The atomic electron affinity of xenon is not positive, as its atom forms no stable anion. The measured atomic electron affinity of uranium is 0.31 eV.